compound; theory; calculated optical absorption edge minus bandgap [eV]; birefringence value (Δn) at λ = 589 nm; refractive index at 589 nm; experiment
β-MoMgO4; an independent-particle absorption spectrum (r2SCAN, shifted to HSE06's gap); 0.13; 0.034; 1.95; refractive index = 1.83 (powder, at 589 nm, middle principal value, grain immersion in white light)